DFT results

- KAuBr$_{4}$ (P2$_{1}$/c): r²SCAN+rVV10 volume 31.2 A^3/atom; vs measured: volume 31.79 Å³/atom (293 K, diffraction)
- BiPdS(210) surface (P2$_{1}$3): DFT-r2SCAN work function 4.72 eV
- K3Ag2NpCl9 (P-3m1): r²SCAN+U net magnetic moment μ 0.00 μB per atom
- TaRuRhCu (F$\bar{4}$3m): DFT-r2SCAN imaginary part of the interband dielectric function at 3 eV 21, imaginary part of the interband dielectric function at 5 eV 10